Computed values

Task: estimate the DFT (r2SCAN) result for Al$_2$MnV$_3$ (P4mm).
Answer: mean spins with what they induce (Mn) 2.96 μB

Q: What does r2SCAN+rVV10 give for C$_6$H$_8$ClNO$_3$ (P2$_1$/c)?
A: The quadrupole coupling size (Cl) is 5.61 MHz and the highest NQR line (Cl) is 3.14 MHz.

Q: What does DFT (r2SCAN) give for lanthanum oxytelluride (I4/mmm)?
A: The hole Frohlich coupling is 2.15, the hole polaron binding is 81 meV, the hole polaron mass is 1.1 m_e and the mean longitudinal polar phonon is 37 meV.

Task: estimate the hybrid DFT (HSE06) result for CsI$_6$PbV (P1).
Answer: calculated least direct gap 1.81 eV and calculated band gap with spin-orbit coupling 1.53 eV

Task: estimate the B3LYP result for AcBa$_{15}$LaO$_{48}$Sn$_{15}$ (R3).
Answer: calculated band gap 2.84 eV

Q: What does r2SCAN+rVV10 give for C$_6$H$_8$MnO$_4$ (C2/c)?
A: The mean Bader basin volume (Mn) is 9.9 Å³, the mean Bader basin volume (H) is 7.2 Å³, the mean Bader basin volume (C) is 7.3 Å³ and the mean Bader basin volume (O) is 15.0 Å³.

Q: What does r2SCAN+U+rVV10 give for Ag$_2$Br$_8$CsMn (P-1)?
A: The volume is 29.6 Å³/atom.

Measurements on Au2BaS2 (I41/amd) find a volume of 26.10 Å³/atom (293 K, diffraction).
Q: What does DFT (r2SCAN) give for Au$_2$BaS$_2$ (I4$_1$/amd)?
A: The volume is 27.1 Å³/atom.

Task: estimate the DFT (r2SCAN) result for cobalt monoboride (I4$_1$/amd).
Answer: shear modulus 162 GPa and Young's modulus 415 GPa

Q: What does r2SCAN+rVV10 give for the hexagonal TaS$_2$ (0001)/cubic TmTl (111) interface?
A: The work of separation is 2.30 J/m², the shortest distance across is 2.56 Å and the contact potential is 3.14 eV.

Q: What does r2SCAN+U give for IrLiNiO$_4$ (Imma)?
A: The calculated band gap is 0.18 eV.

Task: estimate the r2SCAN+U result for Cu$_6$NbO$_8$ (F222).
Answer: spin polarisation of current -66 %

Q: What does MACE-MPA-0 (machine-learned potential) give for FeOPdTe (P4/nmm) (-1% uniaxial strain along [110]) (remark: doubtful: this method may have relaxed the cell to another structure than the given one)?
A: The lowest optical phonon at the zone centre (negative if imaginary) is 36.55 cm⁻¹.

Task: estimate the r2SCAN+rVV10 result for CaAlC2 (P-1).
Answer: volume 13.1 Å³/atom

Task: estimate the hybrid DFT (HSE06) result for zinc germanium arsenide (R3m) (on the lattice of ZnSnAs2).
Answer: density of states within about 0.2 eV of the Fermi level 0.077 states/eV per atom

Q: What does DFT (r2SCAN) give for Al$_2$BeS$_4$ (I-42m) (at 600 K)?
A: The frequency below which heat is carried in 100 nm grains (50%) is 100 cm-1 and the frequency below which heat is carried in 100 nm grains (90%) is 199 cm-1.

Task: estimate the DFT (r2SCAN) result for a ReO$_3$/Si (110) stack.
Answer: interface energy -3.99 J/m²

Task: estimate the DFT (r2SCAN) result for Ga on Hf's site next to Ta on Hf's site in HfZrO4 (Pc) (an ordered alloy) (remark: some electrons of Ga_Hf–Ta_Hf(-5) may be the host's own; Ga_Hf–Ta_Hf(-5) may not be converged; the host may rearrange around Ga_Hf–Ta_Hf(-5); some electrons of Ta_Hf(-3) may be the host's own).
Answer: binding energy (positive if they attract) (Ga_Hf(-2) + Ta_Hf(-3) → Ga_Hf–Ta_Hf(-5)) -0.26 eV

Q: What does DFT (r2SCAN) give for CaO$_5$Sn$_2$ (P-1)?
A: The volume is 13.1 Å³/atom.

Task: estimate the DFT (r2SCAN) result for rhombohedral AuTi₅N₄ (#166).
Answer: width of hyperbolic range 0.00 eV and mean interband ε2 from 800 to 2500 nm 54

Task: estimate the DFT-PBEsol result for Ga substituting for Ge in orthorhombic MgGeN2 (Pna21) (1 in 8) (remark: doubtful: the moment doesn't fit the electron count, so bands are partly filled on this k-mesh).
Answer: net spin moment of the cell 0.563 μB and largest spin moment on one atom 0.083 μB

Task: estimate the DFT (r2SCAN) result for Ga$_3$MoTi$_5$ (P6$_3$/mcm).
Answer: bulk modulus 134 GPa

Q: What does DFT (r2SCAN) give for N$_4$Rb$_2$ThU (P2/m)?
A: The mean electron effective mass is 5.20 m_e.

Q: What does r2SCAN+U give for F$_6$FeMg (P-1)?
A: The shear modulus is 30.0 GPa, the Young's modulus is 66.7 GPa, the Poisson ratio is 0.11, the density is 3.36 g/cm³, the hydrostatic bulk modulus is 24.4 GPa and the universal anisotropy index is 4.4.

Q: What does r2SCAN shifted to the HSE06 gap give for Mn$_2$N$_6$Sr$_5$ (C2/c)?
A: The calculated onset above band gap is 0.10 eV, the onset of direct absorption at 10 per μm is 2.28 eV, the direct absorption at 589 nm is 6.1 per μm and the efficiency of an ideal solar cell 0.5 μm thick by direct absorption is 27.7 %.

Task: estimate the r2SCAN with HSE06 band edges result for a W vacancy in N$_3$WY (P2$_1$/m) (in equilibrium with the phases into which the crystal would decompose).
Answer: formation energy with Fermi level at valence band top (charge +4) 2.56 eV, formation energy with Fermi level at valence band top (charge +3) 3.25 eV, formation energy with Fermi level at valence band top (charge +2) 2.94 eV, formation energy with Fermi level at valence band top (charge +1) 4.60 eV, formation energy with Fermi level at valence band top (charge 0) 6.32 eV and formation energy with Fermi level at valence band top (charge -1) 8.32 eV

Q: What does r2SCAN+rVV10 with HSE06 band edges give for rhombohedral perovskite-type LaAlO$_3$ (10−10) covered by V (110) (remark: the interface didn't stay intact)?
A: The electron barrier is 1.34 eV.

Q: What does DFT (r2SCAN) give for a neutral Zn vacancy in ilmenite-type ZnTiO3 (R-3) (Zn-rich)?
A: The formation energy is 6.34 eV.

Task: estimate the r2SCAN+rVV10 result for BiCuInSe$_4$ (R-3m).
Answer: formation energy -0.44 eV/atom

Q: What does hybrid DFT (HSE06) give for Mn$_2$O$_6$Ti (P-31m)?
A: The calculated band gap is 2.92 eV.

Q: What does r2SCAN+SOC give for BiIRaSr (R3m)?
A: The valence spin splitting is 0.00 meV, the conduction spin splitting is 2 meV and the conduction spin splitting coefficient α is 0.15 eV Å.

Task: estimate the DFT (r2SCAN) result for GaSrZn$_3$ (I4mm).
Answer: nearest neighbours (Zn–Ga) 2.57 Å and nearest neighbours (Sr–Zn) 3.33 Å